Calculated properties

Formula & Symmetry & System & Functional & Remark & Result & measured \\
\hline
NiClBr & - & nanosheet & MS2 & doubtful & ionization potential 6.45 eV & - \\
Mn2FeSe4 & I-42m & - & r2SCAN & - & magnetic moment 0.57 μB/atom & - \\
GaAl2As3 & I-4m2 & - & PBEsol & - & lowest optical phonon at the zone centre (negative if imaginary) 78.08 cm⁻¹; mean lattice thermal conductivity at 300 K 35.68 W/(m K); lattice thermal conductivity across the c axis at 300 K 39.50 W/(m K); mean lattice thermal conductivity at 300 K with a single isotope of each element 36.01 W/(m K) & - \\
AlBPSb & P3m1 & - & LDA & - & hole mass (harmonic mean over directions) 0.295 m_e & - \\
TiTaCu2 & P4/mmm & - & PBEsol & - & lowest optical phonon at the zone centre (negative if imaginary) 117.2 cm⁻¹ & - \\
WTe2 & - & nanosheet, double layer, interlayer rotation 180°, Te at the W top site & rev-vdW-DF2 & doubtful & binding energy of the two layers 0.378 J/m² & - \\
ZrTiInC & P-6m2 & - & PBEsol & - & phonon-limited resistivity at 300 K along the best direction 9.99 μΩ cm; ratio of the highest to the lowest resistivity by direction 5.40; phonon-limited resistivity at 77 K by Ziman's formula 1.61 μΩ cm; rise of the phonon-limited resistivity with temperature at 300 K 0.40 % per K; Drude lifetime of the electrons at 300 K 27.7 fs; plasma energy in PBEsol 3.59 eV & - \\
RhPdPbSb & P3m1 & - & PBEsol & - & logarithmic mean energy of the phonons that couple 5.8 meV; London penetration depth without defects 39 nm; coherence length without defects 827 nm; product of λ and the phonons' mean square energy 67 meV² & - \\
Na5Ni3O8 & C2/m & - & r2SCAN & the magnetic order is undecided & largest atomic moment 0.88 μB & - \\
ZrSi2-type HfGe2 & - & - & r2SCAN & - & shear modulus 74 GPa; Young's modulus 185 GPa & - \\
TlCaBr3 & Pnma & - & DD-RSH-CAM with spin-orbit coupling & - & calculated band gap 5.55 eV & - \\
sphalerite-type CdSe & - & - & MACE-MPA-0+D3(BJ) (machine-learned potential) & - & volume 28.9 Å³/atom & CdSe (P63mc): volume = 28.05 Å³/atom (diffraction) \\